crystal, space group, case, functional, remark, result, experimental value
cubic calcium metatantalate, -, -, r2SCAN, -, volume 13.1 Å³ per atom, CaTa2O6 (Pnma): volume 12.41 Å³/atom (diffraction)
ScIrCuSi2, I-4m2, -, r2SCAN, -, interband ε2 (0.5 eV) 64; interband ε2 (0.75 eV) 54; interband ε2 (1 eV) 38; interband ε2 (1.25 eV) 25; interband ε2 (1.5 eV) 20; interband ε2 (2 eV) 16, -
ferroelectric LiTaO3, R3c, electrons, r²SCAN + spin-orbit coupling, -, Seebeck coefficient at 600 K (doping 1e+18 per cm³) -772 μV/K; Seebeck coefficient at 600 K (doping 1e+19 per cm³) -574 μV/K; Seebeck coefficient at 600 K (doping 1e+20 per cm³) -378 μV/K; Seebeck coefficient at 600 K (doping 1e+21 per cm³) -190 μV/K, -
R-3m Sb(0001) on Cmcm ZrSi2(010), -, -, r²SCAN+rVV10, -, work of separation 1.59 J/m²; shortest distance across 2.69 Å; contact potential 0.911 eV, -
Sr2Bi2O2Te3, C2/m, free carriers (electrons), r²SCAN + spin-orbit coupling, "The undoped crystal's own electrons and holes change the coefficient by 10 μV/K or more up to 10¹⁸ per cm³ at 600 K and up to 10¹⁹ at 900 K, and the second set's often at heavier doping and lower temperature too. Those values, of which some even have their sign reversed, hang on the gap, and on giving electrons and holes the same relaxation time. r2SCAN usually makes a gap too narrow. HSE06 gives these bands a gap of 0.84 eV", Seebeck coefficient at 300 K (doping 1e+18 per cm³) -578 μV/K; Seebeck coefficient at 300 K (doping 1e+19 per cm³) -384 μV/K; Seebeck coefficient at 300 K (doping 1e+20 per cm³) -211 μV/K; Seebeck coefficient at 300 K (doping 1e+21 per cm³) -75 μV/K, -
Ca2Pt3Al9, Cmcm, -, r2SCAN, -, bulk modulus 117 GPa, -
La12Fe6Ga, Im-3, -, r2SCAN, -, states at the Fermi level per eV per atom of its element (La 5d) 0.89; states at the Fermi level per eV per atom of its element (La 4f) 0.10; states at the Fermi level per eV per atom of its element (Fe 3d) 0.66; states at the Fermi level per eV per atom of its element (Ga 4s) 0.049; states at the Fermi level per eV per atom of its element (Ga 4p) 0.38, -
Tm3Fe4Ge4, Immm, -, r2SCAN, -, mean Bader charge (Tm) 1.56 e; mean Bader charge (Fe) -0.02 e; mean Bader charge (Ge) -1.15 e, -
MgPd5Te, P4/mmm, -, r2SCAN, -, volume 17.0 Å³ per atom, -
magnesium boron nitride, P4/mmm, +1% axial strain in the [001] direction, r2SCAN, -, lowest optical phonon at the zone centre (negative if imaginary) 153.0 cm⁻¹, -
PbSnTe2, R3m, -, HSE06, -, volume 34.9 Å³ per atom, -
YWB4, Pbam, at T = 600 K, r2SCAN, -, frequency below which heat is carried (50%) 94 cm-1; frequency below which heat is carried (90%) 170 cm-1, -
hafnium germanate, Cmmm, "(001) biaxial strain, ε = +1%", r2SCAN, without LO-TO splitting, top optical phonon 806 cm⁻¹, -
Na2NpO4, Pbam, -, r²SCAN shifted to the HSE06 gap, -, onset of direct absorption at 1 per μm 4.26 eV; calculated onset above band gap 0.83 eV; onset of direct absorption at 10 per μm 4.73 eV; direct absorption at 589 nm 0.00 per μm; efficiency of an ideal solar cell 0.5 μm thick by direct absorption 0.2 %, -
BaCoAl4Si2, P4/mmm, -, r2SCAN, -, absorption of a small sphere in water (400 to 700 nm) 12 μm²/μm³; absorption of a small sphere in water (700 to 1350 nm) 5.4 μm²/μm³, -
InGa2N3, Cmc2_1, "V_In defect, in equilibrium with the competing phases the host would decompose into", r²SCAN with HSE06 band edges, further charges may be stable, formation energy with Fermi level in mid gap 6.03 eV, -
(111) LuAg2Cd surface, Fm-3m, -, r2SCAN, -, surface energy 1.19 J/m², -
Mg4GeSe3S2, Cm, -, LDA, -, calculated band gap 1.11 eV, -
P42/n Nb3Si(100) on Fm-3m MgS(100), -, -, r²SCAN+rVV10, -, shortest distance across 2.55 Å; interface dipole 0.51 eV, -
CrPd14Te, P4/mmm, "V_Pd[0] defect (site 1 of 5), supercell of 32 atoms", r2SCAN, doubtful, net spin moment of the cell 4.278 μB, -
BeSiSb2, Pmm2, -, r2SCAN, -, energy relative to the I-42d order 7.386 meV/atom, -
lanthanum oxybromide, P4/nmm, at 1.5 gigapascals, HSE06, without LO-TO splitting, top optical phonon 461 cm⁻¹, -
SrV3(BO3)4, P1, -, PBEsol+U, signs depend on the cell's orientation, piezoelectric strain coefficient (d31) 0.2 pC/N; piezoelectric strain coefficient (d32) -0.1 pC/N; piezoelectric strain coefficient (d33) -2.0 pC/N; piezoelectric strain coefficient (d34) 6.6 pC/N; piezoelectric strain coefficient (d35) -9.3 pC/N; piezoelectric strain coefficient (d36) -3.2 pC/N, -
cubic SiGe(110)/rhombohedral Bi2Te3(0001) junction, -, -, r²SCAN+rVV10, -, work of separation 0.615 J/m²; shortest distance across 2.59 Å, -